Simulation summary

Compound & Space group & System & Functional & Remark & Result & measured \\
\hline
Y2NiRhAl & Imm2 & - & r2SCAN & - & elastic constant (C44) 17.9 GPa; elastic constant (C55) 49.7 GPa; elastic constant (C66) 32.4 GPa & - \\
crystalline TiZrN$_2$ on top of a-Al$_2$O$_3$ & - & - & r2SCAN & a learned potential made the glass & work function of the parted electrode 2.419 eV; unrelaxed work of separation 1.501 J/m² & - \\
Co$_2$Pu & Fd$\bar{3}$m, no. 227 & - & PBEsol & doubtful: the cell is unstable against strain in DFT & longitudinal speed of sound in a polycrystal 3.644 km/s; transverse speed of sound in a polycrystal 1.797 km/s; elastic Debye temperature 250.4 K & - \\
D019 SnFe$_3$ & P6$_3$/mmc, no. 194 & - & r2SCAN with spin-orbit coupling, self-consistent & - & self-consistent anisotropy constant K in r2SCAN 1.27 MJ/m³; self-consistent anisotropy energy per magnetic atom in r2SCAN 0.149 meV & - \\
molybdenum trioxide & Pna2$_1$, no. 33 & - & r2SCAN & - & Frohlich coupling (hole) 4.7; Frohlich coupling (electron) 1.8 & - \\
CaHAs & Pnma & - & LDA & - & lowest optical phonon at the zone centre (negative if imaginary) 72.75 cm⁻¹ & - \\
Pd$_3$Se$_4$ & Fd$\bar{3}$m, no. 227 & - & r2SCAN & - & bulk modulus 96 GPa & - \\
AgTe & Fm$\bar{3}$m, no. 225 & - & r2SCAN+rVV10 & - & plasma frequency along a 7.26 eV; plasma frequency along b 7.26 eV; plasma frequency along c 7.26 eV; highest plasma frequency of any direction 7.26 eV & - \\
GaSrAsO & P6$_3$mc, no. 186 & - & r2SCAN & - & volume 21 Å³ per atom & - \\
Ta4NiIr7 & C2/m & +2% biaxial strain in the (001) plane & PBEsol & without LO-TO splitting & top optical phonon 196 cm⁻¹ & - \\
yttrium disilicide & P6/mmm, no. 191 & - & HSE06 & - & volume 19 Å³ per atom & volume = 17.53 Å³/atom (diffraction) \\
Cs$_4$TeSe & P4/mmm, no. 123 & - & vdW-DF-cx & - & calculated band gap 1.9 eV & - \\
BiBaO$_2$I & Cmcm, no. 63 & for T = 300 K & r2SCAN & - & cubic forces at classical thermal displacements percent of harmonic 18; four phonon percent of heat carrying phonons scattering 10; tunnelling percent of conductivity 4 & - \\
MgTiI4 & P2/m & - & r2SCAN + SOC & - & orbital moments (spins along b, Ti) -0.013 μB & - \\
Ga$_5$Pd$_{13}$ & C2/m, no. 12 & - & r2SCAN & - & bulk modulus 169 GPa & - \\
Ag$_2$Mg$_6$Ba & P4/mmm, no. 123 & - & r2SCAN & - & plasma frequency 5.82 eV; rms Fermi velocity 8.22 ×10⁵ m/s; resistivity times mean free path 12.8 ×10⁻¹⁶ Ω m²; lowest plasma frequency 4.59 eV; highest plasma frequency 6.35 eV; resistivity times mean free path along best axis 10.7 ×10⁻¹⁶ Ω m² & - \\
Fm$\bar{3}$m ScN(100) on a F$\bar{4}$3m ErAuSn(100) substrate & - & - & r2SCAN+rVV10 & - & work of separation 0.90 J/m²; shortest distance across 2.18 Å; interface dipole -0.60 eV & - \\
LaCuMnSe3 & P21/m & (101) surface, ending in Se over Mn, from the bulk band edges & HSE06 & - & surface ionization energy 5.9 eV & - \\
BaSi$_7$P$_{10}$ & P1, no. 1 & - & HSE06 & - & calculated least direct gap 1.49 eV; calculated band gap with spin-orbit coupling 1.38 eV & - \\
CuAu-ordered Ga$_2$AsP & P$\bar{4}$m2, no. 115 & conduction electrons & r2SCAN + SOC & - & Seebeck coefficient at 600 K (doping 1e+18 per cm³) -588 μV/K; Seebeck coefficient at 600 K (doping 1e+19 per cm³) -394 μV/K; Seebeck coefficient at 600 K (doping 1e+20 per cm³) -224 μV/K; Seebeck coefficient at 600 K (doping 1e+21 per cm³) -91 μV/K & - \\
AlPt$_2$Y & R$\bar{3}$m, no. 166 & - & SCAN & - & volume 19 Å³ per atom & - \\
VTiAgO$_5$ & P2$_1$/c, no. 14 & - & r2SCAN & - & energy of formation -2.4 eV per atom & - \\
Sc$_2$SiS & R$\bar{3}$m, no. 166 & - & WC & - & density of states within about 0.2 eV of the Fermi level 0.325 states/eV per atom; mean Fermi velocity 4.246 10⁵ m/s & - \\
Ni$_7$Ba$_2$F$_{18}$ & P$\bar{1}$, no. 2 & - & r2SCAN+U & - & elastic constant (C45) 1.9 GPa; elastic constant (C46) 0.4 GPa; elastic constant (C56) 3.2 GPa & - \\